Computed values

Compound; Space group; System; Method; Remark; Result; observed
trigonal Li2ZrF6; -; at a temperature of 300 K; r2SCAN; -; "lattice thermal conductivity (kL) 3.6 W/m·K; kL (no isotope scattering) 3.6 W/m·K; phonon thermal conductivity κph in grains of size 100 nm 3.1 W/m·K; lattice thermal diffusivity 1.1 mm²/s; isochoric heat capacity per unit volume 3.14 MJ/(m³ K); heat-capacity-weighted phonon–phonon linewidth in per cent of frequency 4.9"; -
Ba3Tb2P4S16; Pbcn; -; LAK; -; formation energy -1.39 eV per atom; -
beta-Si3N4; P63/m; O on N's site next to interstitial H; HSE06; "the host may rearrange around O_N–H_i(0); the host may rearrange around O_N(0)"; Eb (neutral pair from neutral constituents, positive if bound) 4.07 eV; -
SnO(SO4); C2/c; -; r2SCAN; -; bulk modulus B0 67 GPa; -
proustite Ag3AsS3; -; -; MACE-MPA-0 (machine-learned potential); -; formation energy -0.11 eV per atom; formation enthalpy -111 kJ/mol (by high-temperature calorimetry)
BaRuAsF; P4/nmm; -; r2SCAN; -; "arsenic 4p occupation number per atom 3.7; occupied As 4p band center relative to the Fermi level -3.71 eV; fluorine 2p occupation number per atom 5.7; occupied F 2p band center relative to the Fermi level -6.16 eV"; -
SnNbF7; P21/m; -; GW (G₀W₀@r2SCAN); -; "calculated minimum direct energy gap 6.12 eV; Z factor at the valence band edge 0.80; quasiparticle weight at the conduction band minimum 0.79; calculated energy gap including spin-orbit interaction 6.03 eV; calculated smallest same-k valence-to-conduction gap with SOC 6.11 eV"; -
Ni4Pt2Ga; P1; -; r2SCAN; -; "saturation magnetization 0.36 T; spin polarisation P(EF) -44 %"; -